Within PET-OMAD-S (machine-learned potential), CsH2Rb [P4/mmm] (remark: doubtful) is found to have a mean linear thermal expansion coefficient at 300 K of 23.16 10⁻⁶/K, a mean Grüneisen parameter at 300 K of 0.717, a heat capacity at constant pressure at 300 K of 80.64 J/(mol K) and an entropy at 298.15 K of 141.20 J/(mol K).
Within GGA-PBEsol, B2 MoW is found to have a mean linear thermal expansion coefficient at 300 K of 4.732 10⁻⁶/K, a mean Grüneisen parameter at 300 K of 1.702, a heat capacity at constant pressure at 300 K of 47.72 J/(mol K) and an entropy at 298.15 K of 61.36 J/(mol K).
As2B3Sb [Imm2] was studied in GGA-PBEsol, where its mean linear thermal expansion coefficient at 300 K equals 4.186 10⁻⁶/K, its mean Grüneisen parameter at 300 K equals 0.812, its heat capacity at constant pressure at 300 K equals 106.68 J/(mol K) and its entropy at 298.15 K equals 104.34 J/(mol K).
rocksalt scandium monoselenide (ScSe) was studied in PET-OMAD-S (machine-learned potential), where its mean linear thermal expansion coefficient at 300 K equals 10.41 10⁻⁶/K, its mean Grüneisen parameter at 300 K equals 1.505, its heat capacity at constant pressure at 300 K equals 47.58 J/(mol K) and its entropy at 298.15 K equals 64.16 J/(mol K).
Within GGA-PBEsol, rocksalt tantalum monocarbide (TaC) is found to have a mean linear thermal expansion coefficient at 300 K of 5.145 10⁻⁶/K, a mean Grüneisen parameter at 300 K of 1.916, a heat capacity at constant pressure at 300 K of 37.16 J/(mol K) and an entropy at 298.15 K of 40.54 J/(mol K). When it is measured, the linear thermal expansion coefficient is 6.61 10⁻⁶/K (face-centred cubic), the heat capacity is 36.6 J/(mol K) (cubic) and the standard entropy is 42.37 J/(mol K) (298 K).
Within PET-OMAD-S (machine-learned potential), BaSr3 [Fm-3m] is found to have a mean linear thermal expansion coefficient at 300 K of 27.74 10⁻⁶/K, a mean Grüneisen parameter at 300 K of 1.113, a heat capacity at constant pressure at 300 K of 101.64 J/(mol K) and an entropy at 298.15 K of 225.24 J/(mol K).
zincblende cadmium sulphide (CdS) was studied in PET-OMAD-S (machine-learned potential), where its mean linear thermal expansion coefficient at 300 K equals 3.529 10⁻⁶/K, its mean Grüneisen parameter at 300 K equals 0.411, its heat capacity at constant pressure at 300 K equals 46.42 J/(mol K) and its entropy at 298.15 K equals 72.90 J/(mol K). Experiment gives CdS (P63mc) a Grüneisen parameter of 0.61 (298 K), a heat capacity of 48.7 J/(mol K) (298 K) and a standard entropy of 69 J/(mol K) (298 K). Experiment gives CdS (wurtzite, P63mc) a linear thermal expansion coefficient of 4 10⁻⁶/K.
Br2CsRb [P4/mmm] was studied in GGA-PBE, where its mean linear thermal expansion coefficient at 300 K equals 45.06 10⁻⁶/K, its mean Grüneisen parameter at 300 K equals 1.714, its heat capacity at constant pressure at 300 K equals 105.96 J/(mol K) and its entropy at 298.15 K equals 234.76 J/(mol K).
Within GGA-PBEsol, gold (Au) [Fm-3m] (at 3 GPa) is found to have a mean linear thermal expansion coefficient at 300 K of 12.99 10⁻⁶/K, a mean Grüneisen parameter at 300 K of 3.059, a heat capacity at constant pressure at 300 K of 25.53 J/(mol K) and an entropy at 298.15 K of 46.89 J/(mol K). When Au (Fm-3m) at ambient pressure is measured, the heat capacity is 25.4 J/(mol K) (bulk) and the standard entropy is 11.4 cal/(mol K) (298 K, third-law calorimetry). When Au (face-centred cubic, Fm-3m) at ambient pressure is measured, the linear thermal expansion coefficient is 14.3 10⁻⁶/K (300 K, literature experimental value). When Au (fcc, Fm-3m) at ambient pressure is measured, the Grüneisen parameter is 3.03 (298 K, from expansion, compressibility and heat capacity).
B2 AuMg [Pm-3m] was studied in GGA-PBEsol, where its mean linear thermal expansion coefficient at 300 K equals 18.85 10⁻⁶/K, its mean Grüneisen parameter at 300 K equals 2.327, its heat capacity at constant pressure at 300 K equals 49.42 J/(mol K) and its entropy at 298.15 K equals 81.40 J/(mol K). As measured, it has a heat capacity of 49.8 J/(mol K) (290 to 373 K, mean over 17-100 C).
Within PET-OMAD-S (machine-learned potential), zincblende aluminum nitride (AlN) is found to have a mean linear thermal expansion coefficient at 300 K of 3.188 10⁻⁶/K, a mean Grüneisen parameter at 300 K of 0.762, a heat capacity at constant pressure at 300 K of 30.92 J/(mol K) and an entropy at 298.15 K of 21.24 J/(mol K). Experiment gives AlN (P63mc) a standard entropy of 5 cal/(mol K) (298 K). Experiment gives AlN (hexagonal, P63mc) a linear thermal expansion coefficient of 5.7 10⁻⁶/K. Experiment gives AlN (wurtzite, P63mc) a heat capacity of 30.1 J/(mol K) (298 K).
cubic titanium monocarbide (TiC) was studied in GGA-PBEsol, where its mean linear thermal expansion coefficient at 300 K equals 5.463 10⁻⁶/K, its mean Grüneisen parameter at 300 K equals 1.546, its heat capacity at constant pressure at 300 K equals 34.18 J/(mol K) and its entropy at 298.15 K equals 24.08 J/(mol K). When TiC (Fm-3m) is measured, the linear thermal expansion coefficient is 7.6 10⁻⁶/K (CVD fiber), the heat capacity is 34.3 J/(mol K) (298.15 K) and the standard entropy is 24.3 J/(mol K) (B1, 298 K).